First-principles data

At the PBEsol+DMFT at 600 K, paramagnetic level, tetragonal MnSO4 (manganese sulphate) [I4_1/amd] (double counting: following, kelvin: 600) shows a paramagnetic DFT+DMFT gap of 6.7 eV, a largest long-lived local moment along one axis in paramagnetic DMFT of 4.9 μB and a largest equal-time local moment along one axis in DMFT of 4.90 μB.
According to r2SCAN meta-GGA, triclinic potassium niobium molybdenum oxide (K2Nb2MoO9) [P-1] has a volumetric mass density of 4.57 g/cm^3 and a cohesive energy of 5.82 eV atom⁻¹.
In experiments on Sr2NiWO6 (I4/m), the band gap is 3.17 eV (powder, diffuse reflectance). According to r²SCAN+U, tetragonal strontium nickel tungstate has a calculated energy band gap of 3.49 eV.
At the r²SCAN, of the electrons alone, at long wavelengths level, rhombohedral NiGeS [R3] shows a refr. index of 5.112 and an optical birefringence of 0.145.
At the linear response in r²SCAN level, cubic thallium selenide (Tl7Se8) [Fm-3m] shows a total EPC strength of 0.99.
At the r2SCAN meta-GGA level, NaLiTa2O4 [R3m] shows a static k value of 12.4.
According to r2SCAN meta-GGA, orthorhombic lanthanum rhodium oxide (La2RhO4) [Cmce] has a volumetric mass density of 7.22 g/cm^3, an energy relative to competing phases of 195 meV/atom and a cohesive energy of 6.22 eV atom⁻¹.
At the r2SCAN meta-GGA level, TbAuSn [P63mc] shows a formation energy of -0.93 eV atom⁻¹.
At the MACE-MPA-0+D3(BJ) (machine-learned potential) level, a 2D sheet of rhombohedral ordered Mo0.75W0.25SSe [R3m] (2 monolayers) shows a cleaving energy of 0.54 J/m2.
Measurements on BaCu2SnS4 (trigonal, P31) find a density of 4.616 g/cm³ (single crystal, calculated from X-ray cell). At the r2SCAN meta-GGA level, BaCu2SnS4 [Ama2] shows a volumetric mass density of 4.53 g/cm^3, an energy relative to competing phases of -13 meV/atom and a cohesive energy of 4.08 eV atom⁻¹.
According to r2SCAN meta-GGA, tetragonal intermetallic SrIrAl3 [I4mm] has a cell volume per atom of 20.6 Å^3/atom.
At the DFT (PBEsol) level, cubic intermetallic Cd2AuSn [F-43m] shows a lowest zone-center optical phonon frequency (negative if imaginary) of 41.80 cm-1.
At the LAK level, cubic lithium calcium phosphide (LiCaP) [F-43m] shows a cell volume per atom of 19.1 Å^3/atom.
At the r2SCAN meta-GGA level, cubic intermetallic NaTl3 [Pm-3m] shows a maximum phonon frequency ω_max at the Gamma point (no NAC) of 136 cm-1, a minimum optical vibrational frequency of 40 cm-1 and an in-phase vibration frequency of Na and its periodic replicas of 130 cm-1.
At the HSE06 hybrid DFT level, monoclinic yttrium indium aluminum nitride (YInAl4N6) [Cm] shows a calculated energy band gap of 3.59 eV.
At the DFT (PBEsol) level, HfTi2C3 [P-3m1] shows a calculated energy band gap of 0.00 eV.
According to r²SCAN+rVV10, tetragonal lithium calcium copper antimonide (LiCa2CuSb4) [I-4m2] has a cell volume per atom of 24.1 Å^3/atom.
At the r²SCANh level, tetragonal strontium lead tungsten oxide (SrPb2WO6) [I4/m] shows a calculated E_g (direct) of 3.10 eV, a volumetric mass density of 8.72 g/cm^3 and an energy relative to competing phases of 169 meV/atom.
According to DFT (PBEsol), tetragonal intermetallic TaMo3 [P4/mmm] (with the lattice vectors of WMo3) has a mean nearest-neighbour distance of 2.707 angstrom and a Ta-site bond length averaged over the 8 nearest neighbours of 2.736 angstrom.
At the GFN1-xTB (tight binding) level, trigonal Ge5Sn7 [P3m1] shows a lowest zone-center optical phonon frequency (negative if imaginary) of 18.05 cm-1.
According to r2SCAN meta-GGA, orthorhombic yttrium osmium iridium boride (YOsIrB2) [F222] (non-spin-polarized) has a cell volume per atom of 14.6 Å^3/atom.
At the DFT (PBEsol) level, trigonal In2AlP2Sb [P3m1] (with the lattice vectors of Ga2AlP2Sb) shows a mean nearest-neighbour distance of 2.402 angstrom and an In-site bond length averaged over the 4 nearest neighbours of 2.536 angstrom.
According to r2SCAN meta-GGA, CsTaWN4 [P31c] has a formation energy of -0.88 eV atom⁻¹.
According to r2SCAN meta-GGA, orthorhombic hafnium manganese arsenide (HfMnAs) [Pnma] has a total magnetic moment per atom of 0.00 Bohr magnetons per atom.
According to HSEsol, tetragonal ordered GeSe0.5S1.5 [I-42d] has a formation energy of -0.36 eV atom⁻¹.
When Sn3N4 (γ, spinel, Fd-3m) is measured, the band gap is 1.6 eV (direct, approximate). At the HSE06 hybrid DFT level, β-Sn3N4 [P63/m] shows a calculated energy band gap of 1.38 eV.
At the DFT (PBEsol) level, monoclinic ordered SnS1.5Te0.5 [C2] shows a calculated energy band gap of 1.22 eV.
In the lab, ZrNI (Pmmn) shows a density of 5.31 g/cm³ (FeOCl type, X-ray density, X-ray powder diffraction). According to HSE06+D3, α-zirconium nitride iodide [Pmmn] has a calculated E_g (direct) of 2.18 eV, a volumetric mass density of 5.56 g/cm^3 and an energy relative to competing phases of 23 meV/atom.
At the PBEsol, harmonic level, tetragonal lanthanum magnesium silicide (LaMg2Si2) [I4/mmm] (element: La) shows a PBEsol frequency of the lowest zone-center optical mode (imaginary given as negative) of 141 cm-1, a PBEsol wavenumber of the highest mode at q = 0 with no LO-TO correction of 382 cm-1, a min ω_ph(q) over cell-doubling q (PBEsol, < 0 if imaginary) of 77 cm-1, a most negative imaginary-mode wavenumber calculated with the PBEsol functional (0 if none) of 0 cm-1, a PBEsol highest phonon frequency ω_max of 389 cm-1 and a PBEsol mean phonon frequency ⟨ω⟩ of 206 cm-1.
At the DFT (PBE) level, CsCl-type IrAl shows a bulk elastic modulus of 232 GPa.
At the r2SCAN meta-GGA level, rhombohedral iron aluminum bromide (FeAlBr6) [R3] shows a volumetric mass density of 4.05 g/cm^3, an energy relative to competing phases of -1 meV/atom and a cohesive energy of 3.00 eV atom⁻¹.
According to PW91, α-Zr [P63/mmc] (+2.4% uniaxial strain along [11-20]) (remark: doubtful) has a mean Fermi velocity ⟨v_F⟩ of 2.860 10⁵ m/s.